Computed values

| compound | space group | theory | predicted Stokes shift ΔS of the Ce³⁺ activator [eV] | estimated spectral width of each of the two luminescence bands of trivalent cerium at 300 K [meV] |
|---|---|---|---|---|
| orthorhombic CsBaI3 | Pnma, no. 62 | an estimate of Ce³⁺'s light (r²SCAN+U ΔSCF and a learned potential's force constants) | 0.11 | 128 |
| hexagonal Na3La9O3(BO3)8 | P-62m, no. 189 | an estimate of Ce³⁺'s light (r²SCAN+U ΔSCF and a learned potential's force constants) | 0.72 | 354 |
| triclinic LiBaAl3N4 | P-1, no. 2 | an estimate of Ce³⁺'s light (PBEsol ΔSCF and a learned potential's force constants) | 0.10 | 136 |